Computed values

With r2SCAN with HSE06 band edges, we obtain for a Co_Sc center in ScCuSrSe2S in Cmcm a no. of unpaired e⁻ (charge 0) of 0.00 and a no. of unpaired e⁻ (charge -1) of 3.
Calculations on Pt3Se2S6 in P1 with PBEsol yield a formation energy of -0.2 eV per atom.
Calculations on the interface of Al0.5Ga0.5As0.875P0.125 with GaAs, pseudomorphic on GaAs(001) with HSE06 + spin-orbit coupling yield a ΔEc (GaAs relative to Al0.5Ga0.5As0.875P0.125) of -0.291 eV, a ΔEv (Al0.5Ga0.5As0.875P0.125 relative to GaAs) of -0.332 eV, a calculated Eg(Al0.5Ga0.5As0.875P0.125) of 1.928 eV and a calculated Eg(GaAs) of 1.304 eV.
With r2SCAN+rVV10, we obtain for Ca4S3 in I-43d a net spin moment of 0.3 μB per atom.
With r2SCAN, we obtain for the Co_i-Ga_Si complex in Si-I an Eb (Ga_Si^1- + Co_i^1+ → (Ga_Si–Co_i)^0, positive = bound) of 0.56 eV.
With r2SCAN+U shifted to the HSE06 gap, we obtain for CrW3P6O24 in P1 a n∞ of 1.89, a high-frequency relative permittivity of 3.58, an index of refraction at 589 nm of 1.85, a Δn (long-wavelength limit) of 0.049, a birefringence Δn at 589 nm of 0.079 and a photon energy at which the direct absorption coefficient reaches 1 μm⁻¹ of 1.65 eV.
Calculations on Cd2SrSb2 in P-3m1 (geometry from r2SCAN plus rVV10 nonlocal correlation) with PBE0 yield a calculated minimum direct energy gap of 1.23 eV.
Calculations on the 155Gd Mössbauer effect in Ti2GdO5 in Pbam with r2SCAN yield an isomer shift δ at the Gd site referred to a source embedded in SmPd3 of 0.62 mm/s, a Gd quadrupole interaction eQV_zz of 6.03 mm/s, an EFG Vzz (Gd) of 13.7 ×10²¹ V/m² and a Gd quadrupolar asymmetry parameter ηQ of 0.97.
With r2SCAN, we obtain for amorphous Fe76Co13Zr11 (remark: a learned potential made the glass) a mass density (ρ) of 7.646 g/cc, a mean coordination of 12.59, a bond length (mean) of 2.659 angstrom and an energy of formation from the elements of 0.055 eV per atom.
With r2SCAN, we obtain for NiZr3 in Pnma an EFG Vzz (Ni) of 6.81 ×10²¹ V/m², a Ni quadrupolar asymmetry parameter ηQ of 0.04, an absolute value of the nuclear quadrupole coupling constant of nickel of 26.7 MHz and a highest Ni NQR frequency of 13.3 MHz.
Calculations on zincochromite (Cr2ZnO4) with r2SCAN+U (remark: without scattering by spins) yield a κL along a at 300 K (BTE, r2SCAN+U) of 46.54 W/m·K, a lattice thermal conductivity along the b axis at 300 K (BTE, r2SCAN+U) of 46.54 W/m·K, a κL along c at 300 K (r2SCAN+U, phonon BTE) of 46.54 W/m·K, a lattice thermal conductivity along the most conductive direction at 300 K (BTE, r2SCAN+U) of 46.54 W/m·K and an average lattice thermal conductivity of the isotopically pure crystal at 300 K (BTE, r2SCAN+U) of 48.01 W/m·K.
Calculations on RuTl3K3O8 in C2/m with HSE06 yield a calculated band gap Eg of 0.0 eV.
Calculations on Ta2Zn3O8 in C2/c with DD-r2SCANH with spin-orbit coupling yield a calculated band gap Eg of 6.5 eV. Experimentally, it has a band gap of 4.5 eV (powder, UV-Vis diffuse reflectance).
Calculations on epsilon-ZrH2 in I4/mmm with r2SCAN yield a real part of the dielectric constant at a wavelength of 633 nm of -0.59 and an imaginary relative permittivity (2nk) at 633 nm of 18.
With r2SCAN+U+rVV10, we obtain for Cu5O4Cl in P21/m a max. atomic moment of 0.66 μ_B, a μ_0M_s of 0.18 T, an abs(P(EF)) of 91 % and a magnetic energy difference ΔE = E_other − EFM (lowest-energy other order) of -26 meV per magnetic atom.
With r2SCAN, we obtain for AuMgF5 in P-1 a bulk modulus B0 of 38 GPa.
With BEEF-vdW, we obtain for MgMn2Cl6 in C2/m (remark: not the ground state) a maximum atom-resolved spin moment of 4.486 μ_B.
Calculations on a V_O center in Nb2MgO6 in Pbcn (crystallographic site 8d, x/a = 0.08, y/b = 0.12, z/c = 0.59) with r2SCAN with HSE06 band edges (remark: further charges may be stable) yield a 0–0 transition energy for hole capture starting from charge state +1 of 3.57 eV, a Franck-Condon shift dFC for capture of a hole by a center of charge +1 of 0.98 eV, an average vibrational quantum for hole capture by a center of charge +1 of 77 meV, a lower-bound Huang-Rhys factor for capture of a hole by the defect with charge +1 of 12.7 and a PL band maximum ħω_max for radiative capture of a VBM hole in charge state +1 of 2.58 eV.
With r2SCAN, we obtain for a Sb_Si center (site 6 of 14) in GeSi7 in P1 (1 out of 28) an a of 3.892 angstrom, a b lattice parameter of 8.696 angstrom, a cell parameter along the c axis of 10.27 angstrom, a mean dopant–neighbour distance over the 4 closest atoms of 2.587 angstrom and a volume change per atom of 1.521 %.
Calculations on MoBeO4 in F-43m with PBEsol yield a modulus of rigidity (G) of 27 GPa and an E of 74 GPa.
Calculations on Cd4AsSe2I in I-42m with r2SCAN yield an a of 6.280 angstrom and a cell parameter along the c axis of 12.63 angstrom.
Calculations on GaInCuZr in Pmmm with r2SCAN yield a Zr 4d PDOS at EF (states/eV/Zr atom) of 0.71, a Cu 3d PDOS at EF (states/eV/Cu atom) of 0.11, an In 5s PDOS at EF (states/eV/In atom) of 0.016, an In 5p PDOS at EF (states/eV/In atom) of 0.18, a Ga 4s PDOS at EF (states/eV/Ga atom) of 0.012 and a Ga 4p PDOS at EF (states/eV/Ga atom) of 0.11.
With r2SCAN+rVV10, we obtain for Ba3As2O8(01-12) grown on GaAs(110) an ideal work of separation (W_sep) of 0.84 J m-2, a shortest interfacial contact distance of 2.04 angstrom and an interfacial dipole of -2.15 eV.
Calculations on Se2F in P1 with r2SCAN+rVV10 yield a ratio of bulk to shear moduli (K/G) of 1.89, a compressional wave velocity of 2.67 km/s, a transverse acoustic velocity of 1.49 km/s, an average sound velocity of 1.66 km/s, a characteristic Debye temperature Θ of 176 K and a κph,min of 0.40 W/m·K.
Calculations on Na2BaMnP2O8 in P-3m1 with r2SCAN+U yield a splitting between the top valence band and the next same-spin band of 0.04 eV.
With r2SCAN+rVV10, we obtain for C11H11N3O2S in P-1 an elastic stiffness C24 of -0.5 GPa, an elastic stiffness C25 of 1.2 GPa, an elastic stiffness C26 of -3.8 GPa, an elastic stiffness C34 of 0.1 GPa, an elastic stiffness C35 of 3.0 GPa and an elastic stiffness C36 of 1.9 GPa.
Calculations on BiSnTi4N2 in P-6m2 with r2SCAN yield a calculated band gap Eg of 0.0 eV.
With r2SCAN, we obtain for Ni2FeCr in I-4m2 a nearest-neighbour bond length d(Cr–Ni) of 2.52 angstrom and a nearest-neighbour bond length d(Fe–Ni) of 2.52 angstrom.
With PBEsol, we obtain for Au4V in I4/mmm (ε_biax = +1.5% in the (001) plane) a softest optical mode frequency at q = 0 (negative if unstable) of 52.13 cm-1.
With r2SCAN+rVV10, we obtain for amorphous Si0.79Al0.21O1.111N0.523 (remark: a learned potential made the glass) a Cahill-Pohl minimum thermal conductivity at 300 K of 1.3 W/m·K, a Cahill minimum lattice thermal conductivity κ_min at high temperature of 1.7 W/m·K, a longitudinal sound velocity of 7.66 km/s and a vT of 4.36 km/s.
With r2SCAN, we obtain for Br migration by the interstitial mechanism in ZnO (wurtzite, charge +1) (remark: In r2SCAN a form with the displaced host atom further from the guest, or the host further rearranged, lies up to 0.2 eV below the lowest compact form; this method missed its lab check) a diffusion barrier in the (0 0 1) plane of 0.54 eV.
Calculations on an I_Se center in AuCuSe4 in P21/m (2e site at (0.65, 0.25, 0.07), most favorable growth conditions for the defect) with r2SCAN with HSE06 band edges (remark: further charges may be stable) yield a ΔHf (EF = E_VBM + Eg/2) of 1.57 eV.